Calculated properties

With LDA, we obtain for a 2D sheet of PtSnS<sub>4</sub> (+2% uniaxial strain along the shortest lattice vector) a hole mass (harmonic mean over directions) of 0.479 m_e.

With r2SCAN+U+rVV10, we obtain for VF<sub>3</sub> (vanadium(III) fluoride) [R-3c] an energy of formation of -3.19 eV per atom. When it is measured, the formation enthalpy is -1263 kJ/mol, or -3.272 eV/atom (quoted experimental enthalpy).

Calculations on Al<sub>4</sub>As<sub>3</sub>Sb [P3m1] with PBEsol yield a mean electron mass of 0.14 electron masses.

Calculations on AlPd<sub>2</sub>Sr<sub>2</sub> [Fdd2] with r2SCAN yield a density of 5.59 g/cm³, an energy above competing phases of -26 meV/atom, a cohesive energy of 3.76 eV/atom and a states at Fermi level of 0.54 per eV per atom.

Calculations on Ta<sub>2</sub>ZrC<sub>3</sub> [I4/mmm] with PBE yield a density of states within about 0.2 eV of the Fermi level of 0.298 states/eV per atom.

With r2SCAN, we obtain for Cu2UO2(PO4)2 [C2/m] a density of 4.98 g/cm³, an energy above competing phases of -45 meV/atom and a cohesive energy of 5.46 eV/atom.

With PBEsol, we obtain for rock-salt strontium sulfide [Fm-3m] (+1.5% biaxial strain parallel to (111)) an energy relative to the unstrained cell of 3.385 meV/atom and a mean in-plane stress, positive in tension of 1.366 GPa.

Calculations on B2 RuSc with r2SCAN+rVV10 yield a density of 7.52 g/cm³, an energy above competing phases of -39 meV/atom, a cohesive energy of 6.00 eV/atom and a states at Fermi level of 0.76 per eV per atom. Experimentally, RuSc (Pm-3m) has a density of 7.4 g/cm³ (B2).

Calculations on Mg<sub>3</sub>LuN<sub>3</sub> [R-3] with r2SCAN yield a density of 5.34 g/cm³ and a cohesive energy of 4.47 eV/atom.

With PBE, we obtain for KCs<sub>3</sub>Br<sub>4</sub> [Pm-3m] an energy of formation of -1.86 eV per atom.

With r2SCAN, we obtain for CdZrF6 [Fm-3m] an energy of formation of -3.44 eV per atom.

Calculations on α-cadmium sulfate [Pmn2<sub>1</sub>] with HSE06 yield a calculated least direct gap of 5.56 eV.